Formula & Space group & Case & Method & Remark & Result & measured \\
\hline
Cs6AgPb8 & R-3 & - & r2SCAN+rVV10 & - & max. plasma freq. 2.41 eV; plasma frequency ratio (largest/intermediate) 6.8 & - \\
TaPdPt2 & I4/mmm & - & r²SCAN & - & E$_f$ -0.72 eV atom⁻¹ & - \\
γ-MoC & P-6m2 & - & r²SCAN & - & mean atomic volume 10.3 A^3/atom & - \\
Sc$_2$Co$_3$Al & #194 & - & r²SCAN & - & largest atomic magnetic moment 1.63 μB; magnetisation μ$_{0M}$ 0.49 T; abs((N_↑ − N_↓)/(N_↑ + N_↓)) at E$_F$ 48 %; lowest energy among non-FM spin configurations, referenced to FM 6 meV per magnetic atom & - \\
Gd(NH$_2$)$_3$ & #176 & - & r2SCAN+rVV10 & the magnetic order is undecided & magnetic moment 0.70 μ_B/atom & - \\
In3PAs2 & Imm2 & (010) surface, 6.3 Å film & HSE06 & - & VBM depth below vacuum 5.40 eV & - \\
hcp Co & P63/mmc & - & PBEsol & - & mean atomic volume 10.3 A^3/atom & volume = 11.08 Å³/atom (diffraction) \\
ordered ReSe1.5S0.5 & Imm2, #44 & - & HSE06 & - & calculated direct band gap 1.55 eV & - \\
NaLi7Se4 & P-43m & - & PET-OMAD-S (machine-learned potential) & - & S-wave velocity of the polycrystalline material 2.722 km/s; Debye temperature from elastic constants 338.2 K & - \\
NaTe & #63 & - & r2SCAN+rVV10 & - & energy above the convex hull of competing phases 72 meV/atom & - \\
CuTe2Br & P21/c & - & r2SCAN+rVV10 & - & ρ 5.74 g/cc; energy above the convex hull of competing phases -40 meV/atom; E$_{coh}$ 2.89 eV atom⁻¹ & - \\
MgMn4O8 & Imm2 & - & r2SCAN+U & - & mean atomic volume 11.1 A^3/atom & - \\
ordered Rb$_{0.75}$K$_{0.25}$H & #221 & - & PBEsol & - & ρ 2.476 g/cc; mean nearest-neighbour distance 2.928 Å; cell length a 5.857 Å; K–neighbour distance averaged over the 6 closest atoms 2.928 Å; Rb–neighbour distance averaged over the 6 closest atoms 2.928 Å & - \\
Li$_4$CuZnO$_4$ & #25 & - & r²SCAN & - & ρ 3.80 g/cc; energy above the convex hull of competing phases 102 meV/atom; E$_{coh}$ 3.91 eV atom⁻¹ & - \\
tetragonal zirconium(II) hydride & - & - & WC & - & resistivity–mean free path product in the basal plane 20.27 10⁻¹⁶ Ω m²; product of resistivity and electron mean free path along the c direction 17.77 10⁻¹⁶ Ω m² & - \\
beta-ferrous sulphate & - & - & r2SCAN+U & - & largest atomic magnetic moment 3.44 μB; magnetisation μ$_{0M}$ 0.00 T; lowest energy among non-FM spin configurations, referenced to FM -4 meV per magnetic atom & FeSO4 (CrVO4 type, Cmcm): ordered moment = 4.1 μB (for Fe) \\
B2 HfRu & Pm-3m & - & PBEsol & doubtful & mean magnitude of the group velocity on the Fermi surface 6.587 10⁵ m/s & - \\
Li$_4$MgP$_2$ & #160 & - & HSE06 & - & calculated direct band gap 2.66 eV; ρ 1.80 g/cc; energy above the convex hull of competing phases 18 meV/atom & - \\
molybdenum(IV) telluride & - & nanosheet, bilayer, 180° twist, Te above a hollow site & LDA & - & interlayer binding energy of the bilayer 0.162 J/m² & - \\
Cd$_2$CaN$_2$ & #139 & - & MACE-MPA-0 (machine-learned potential) & - & minimum optical phonon frequency ω$_{min}$ at the Γ point (imaginary modes negative) -60.49 cm-1 & - \\
CsBi$_3$S$_5$ & #62 & - & r2SCAN+rVV10 & - & magnetic moment 0.00 μ_B/atom & - \\
ordered Rb$_{0.5}$Li$_{0.5}$Cl & #63 & - & TASK & - & calculated smallest vertical gap minus fundamental gap at the TASK level 0.00 eV & - \\
YAgSe$_2$ & #141 & - & HSE06 & - & calculated VBM–CBM gap 1.30 eV & - \\
LaPdSb & #186 & - & r2SCAN+rVV10 & - & ρ 8.09 g/cc; energy above the convex hull of competing phases -96 meV/atom; E$_{coh}$ 5.09 eV atom⁻¹; total DOS at the Fermi energy 0.13 per eV per atom & - \\